Calculated properties

## TiPt₃Sb₅ (No. 14)
r2SCAN+rVV10 results
volume: 22 A^3/atom

## stannous orthophosphate (Sn₃(PO₄)₂) (No. 15)
DFT-r2SCAN results
volume: 16 A^3/atom
experiment: Sn3(PO4)2 (P21/c): volume 16.85 Å³/atom (diffraction)

## Cs₃Ba₂PuO₆ (No. 12)
r2SCAN+U results
volume: 22 A^3/atom

## Mg₆Pd₅Cu (No. 71)
DFT-r2SCAN results
volume: 16 A^3/atom

## Bi₆ZrO₈(PO₄)₂ (No. 5)
DFT-r2SCAN results
volume: 14 A^3/atom

## CdZnAsI (No. 160)
r2SCAN+rVV10 results
volume: 29 A^3/atom

## CuBiSb₂ (No. 164)
r2SCAN+rVV10 results
volume: 25 A^3/atom

## IrO2 (P42/mnm), +2% uniaxial strain along [100]
SevenNet-0 (machine-learned potential) results
volume: 11 A^3/atom
experiment: unstrained IrO2 (P42/mnm): volume 10.68 Å³/atom (diffraction)

## Ni₅Al₆ (No. 71)
BEEF-vdW results
volume: 13 A^3/atom

## Mg₂Hg₃OTe₄ (No. 160)
DFT-PBEsol results
volume: 30 A^3/atom

## HfSiO4 (I41/amd)
DFT-r2SCAN results
volume: 11 A^3/atom
experiment: volume 10.73 Å³/atom (diffraction)

## Ga₂AlPAs₂ (No. 119)
DFT-r2SCAN results
volume: 22 A^3/atom

## LaPd₆As₄ (No. 187)
DFT-r2SCAN results
volume: 17 A^3/atom

## KAg₂PS₄ (No. 121)
revTPSS results
volume: 23 A^3/atom
experiment: volume 22.56 Å³/atom (diffraction)

## Au₃Ag₄ (No. 71), +3.6% [010] uniaxial strain
SOGGA results
volume: 17 A^3/atom

## C5N4 (R3c)
r2SCAN+D3(BJ) results
volume: 14 A^3/atom

## Sc2Au2Zn3 (C2/m), +2.4% biaxial strain in the (100) plane
DFT-PBEsol results
volume: 18 A^3/atom

## C16H20Cl2CuN4O10 (P-1)
r2SCAN+rVV10 results
volume: 9 A^3/atom

## Mg₃LuTi₂N₃O₃ (No. 12)
HISS results
volume: 10 A^3/atom

## Ta₅Nb₄ (No. 139), -1.5% [001] uniaxial strain
DFT-PBEsol results
volume: 18 A^3/atom

## BiSbTeO₆ (No. 163)
DFT-r2SCAN results
volume: 14 A^3/atom

## Ca2Hf7O16 (R-3)
SevenNet-0 (machine-learned potential) results
volume: 12 A^3/atom
experiment: volume 12.21 Å³/atom (diffraction)

## FeCoPt (No. 62)
DFT-r2SCAN results
volume: 13 A^3/atom

## coesite (SiO2) (C2/c)
DFT-PBEsol results
volume: 12 A^3/atom
experiment: volume 11.39 Å³/atom (diffraction)